1. B1 lithium chloride: revPBE+D3 (remark: without LO-TO splitting) highest zone-center phonon frequency 232 cm⁻¹ [observed: LiCl (Fm-3m): highest zone-centre phonon = 201 cm⁻¹ (film, far-infrared transmission)]
2. monoclinic InSbS4 [P2/m], -1% uniaxial strain along [010]: optPBE-vdW (remark: without LO-TO splitting) highest zone-center phonon frequency 325 cm⁻¹
3. CuCaAlSe3 [Cm]: SevenNet-l3i5 (machine-learned potential) (remark: without LO-TO splitting) highest zone-center phonon frequency 358 cm⁻¹
4. Sc2InS4 [Fd-3m]: r2SCAN (remark: without LO-TO splitting) highest zone-center phonon frequency 329 cm⁻¹